DFT results

With rev-vdW-DF2, we obtain for ZrAuAl [F-43m, No. 216] (remark: without LO-TO splitting) a top optical phonon of 254 cm⁻¹.
Calculations on Nb2CuGa [P4/mmm, No. 123] with r²SCAN yield an electrons per atom (filled shells, Nb 4d) of 4.4, a band centre from the Fermi level (filled shells, Nb 4d) of -2.21 eV, an electrons per atom (filled shells, Cu 3d) of 9.6, a band centre from the Fermi level (filled shells, Cu 3d) of -3.32 eV, an electrons per atom (filled shells, Ga 4s) of 1.1 and a band centre from the Fermi level (filled shells, Ga 4s) of -7.32 eV.
Calculations on HfNb2N [P4/nmm, No. 129] ((001) in-plane biaxial strain of +3%) with r2SCAN+SOC yield an energy relative to the unstrained cell of 23.05 meV/atom and a mean in-plane stress, positive in tension of 7.553 GPa.
Calculations on LiHg2InS4 [Pmn2_1, No. 31] with r²SCAN yield a hole mass (harmonic mean over directions) of 0.466 m_e.
With GGA-PBEsol, we obtain for zinc gallate spinel (-1.5% uniaxial deformation along [111]) (remark: without LO-TO splitting) a top optical phonon of 689 cm⁻¹. In experiments on unstrained ZnGa2O4 (Fd-3m), the highest zone-centre phonon is 706 cm⁻¹ (powder, Raman).
Calculations on La5Ir2Ge [I4/mcm, No. 140] with r²SCAN yield an electrons per atom (filled shells, La 5d) of 2.1, a band centre from the Fermi level (filled shells, La 5d) of -2.06 eV, an electrons per atom (filled shells, La 4f) of 0.2, a band centre from the Fermi level (filled shells, La 4f) of -1.73 eV, an electrons per atom (filled shells, Ir 5d) of 7.9 and a band centre from the Fermi level (filled shells, Ir 5d) of -2.66 eV.
With r2SCAN with HSE06 band edges, we obtain for O vacancy in SrCaTi2O6 [Pmc21] (site 2b at 0.5 0.32 0.49, in the growth that favours it most) (remark: further charges may be stable) a formation energy with Fermi level in mid gap of -2.87 eV.
With r²SCAN, we obtain for RaPr2PdO5 [P4/mbm, No. 127] a volume of 15.6 Å³ per atom.
With r2SCAN+rVV10, we obtain for Sr2Pd3Bi4 [Fmmm, No. 69] an electrons per atom (filled shells, Pd 4d) of 9.4, a band centre from the Fermi level (filled shells, Pd 4d) of -3.09 eV, an electrons per atom (filled shells, Bi 6s) of 1.8, a band centre from the Fermi level (filled shells, Bi 6s) of -11.14 eV, an electrons per atom (filled shells, Bi 6p) of 3.6 and a band centre from the Fermi level (filled shells, Bi 6p) of -2.87 eV.
Calculations on antisite Ca on the Ge sublattice (Ca(Ge)) in triclinic CaGe2O5 (1a site at x = 0, y = 0, z = 0, growth conditions giving the lowest defect formation energy) with r2SCAN with HSE06 band edges yield a formation energy with Fermi level at valence band top (charge -1) of 6.02 eV and a formation energy with Fermi level at valence band top (charge -2) of 8.13 eV.
With r²SCAN, we obtain for Ca2LaRhPt2Pb3 [Amm2] a nearest neighbours (Rh–Pb) of 2.82 Å, a nearest neighbours (Pt–Pb) of 2.94 Å, a nearest neighbours (La–Pt) of 3.03 Å and a nearest neighbours (Ca–Pt) of 3.12 Å.
Calculations on Zr2TiSn [P4/mmm, No. 123] with SevenNet-l3i5 (machine-learned potential) yield a volume of 21.1 Å³ per atom.